First-principles data

With r²SCAN+SOC, we obtain for InGaIrO6 in P-31c, No. 163 a m_orb(O) for M ∥ [120] of 0.008 μ_B. Calculations on a Sn antisite on the S site in orthorhombic tin(II) sulfide in Pnma, No. 62 with r²SCAN+rVV10 with HSE06 band edges (remark: further charges may be stable) yield a transition level (+4/+1) above Ev of 0.20 eV, a transition level (+4/+1) below Ec of 0.98 eV, a donor level (+1/0) above Ev of 0.24 eV, a donor level (+1/0) below Ec of 0.94 eV, an acceptor level (0/-1) above Ev of 0.66 eV and an acceptor level (0/-1) below Ec of 0.52 eV. Calculations on Mn3Al in P63/mmc, No. 194 with PBEsol (remark: not the ground state) yield a theoretical bandgap of 0.00 eV. Calculations on Sr3AlP3 in Cmce, No. 64 with r²SCAN+rVV10 yield a Pugh's ductility index (B/G) of 1.83, a longitudinal sound velocity of 5.19 km/s, a shear sound velocity of 2.91 km/s, an average speed of sound of 3.24 km/s, a θ_Debye of 324 K and a κL,min of 0.69 W/m-K. Calculations on Ba3ZrNb2O9 in P63/mmc, No. 194 with HSE06 yield a volume of 14.5 Å3/atom. Calculations on K3AgF6 in P21/c, No. 14 with r2SCAN yield a net magnetization of 0.13 T. With Stillinger-Weber (force field), we obtain for Cd4Zn3S5Te2 in R3m, No. 160 (3 GPa) a lowest Γ-point phonon frequency excluding acoustic modes (imaginary reported as negative) of 31.85 1/cm. Calculations on paraelectric antimony sulfide iodide with r²SCAN0 yield a volume of 31.6 Å3/atom. In the lab, it shows a volume of 29.49 Å³/atom (diffraction).